Simulation summary

discandium carbide in Fd-3m, no. 227 by DFT-r2SCAN => calculated bandgap 0.0 eV
Lu3ScAl8 in R3m, no. 160 by DFT-r2SCAN => incompressibility 92 GPa
K2Mn(CO3)2 in R-3m, no. 166 by r2SCAN+U => me* (∥ ab) 0.94 mₑ, c-axis electron effective mass 1.7 mₑ
Ge2TeSe in P4/mmm, +1% uniaxial strain along [110] by rev-vdW-DF2 => strain energy per atom 1.145 meV atom⁻¹, uniaxial stress (tension positive) 1.542 GPa
C2H2O4Pb in P212121 by r2SCAN shifted to the HSE06 gap + SOC => long-wavelength limit of the optical refractive index n∞ 1.85, ε_inf 3.42, n at 589 nm 1.89, long-wavelength birefringence 0.046, optical birefringence at 589 nm 0.052, νd 30
Ba2HgF6 in P-3m1, no. 164 by r2SCAN0 => ε_inf 2.50, lowest Γ-point optical vibrational wavenumber -131 cm-1, highest phonon frequency at Γ with the non-analytical term correction 449 cm-1
C8H9NO5S in P-1, no. 2 by r2SCAN+rVV10 => energy above the hull (EAH) 174 meV atom⁻¹, cohesive energy per atom 4.86 eV atom⁻¹, density 1.70 g cm⁻³
hcp thallium metal by DFT-r2SCAN (remark: metallic, and in good metals electrons carry most of the heat) => Pugh's ratio B/G 5.73, vl 1.87 km/s, transverse sound velocity 0.70 km/s, mean sound speed 0.80 km/s, Debye temperature (ΘD) 76 K, minimum phonon thermal conductivity 0.19 W m-1 K-1; vs observed: longitudinal speed of sound = 1630 m/s (293 K), transverse speed of sound = 480 m/s, Debye temperature = 78 K (hcp)
CaAs2 in P21/m, no. 11 by DFT-r2SCAN => incompressibility 51 GPa
ordered TaW1.5Mo0.5N3 in P3m1, no. 156, neutral antisite Ta on the Mo sublattice (Ta_Mo), 48-atom host supercell, chemical potentials taken from the elemental phases by DFT-r2SCAN => ΔEf -1.4 eV
BaTm2CoO5 in Pnma by r2SCAN+U => average Bader volume of Ba 22.2 Å^3, average Bader volume of Tm 11.9 Å^3, average Bader volume of Co 9.5 Å^3, average Bader volume of O 12.8 Å^3
C10H6N4O4 in Fmmm, no. 69, at 1 GPa by r2SCAN+D3(BJ)-ATM => cell volume per atom 9 Å^3/atom; vs observed: C10H6N4O4 (Fmmm) at ambient pressure: volume = 9.86 Å³/atom (293 K, diffraction)
H3GaNF3 in Aem2, no. 39 by DFT-PBEsol (remark: doubtful) => reciprocal of the direction-averaged inverse hole effective mass 4.261 mₑ
Sr3Sn4S5(01-18) surface in R-3m, no. 166 by r2SCAN+rVV10 => surface energy γ 0.6 J m⁻²
CdGe3Br8 in R-3m, no. 166 by r2SCAN+rVV10 => energy above the hull (EAH) 16 meV atom⁻¹, cohesive energy per atom 2.78 eV atom⁻¹, density 4.60 g cm⁻³
Sr4BiSbO in I4mm, no. 107, n-type carriers by HSE06 + SOC => 300 K Seebeck coefficient when doped to 1e+18 carriers per cubic centimeter -335 uV/K, 300 K Seebeck coefficient when doped to 1e+19 carriers per cubic centimeter -155 uV/K, 300 K Seebeck coefficient when doped to 1e+20 carriers per cubic centimeter -52 uV/K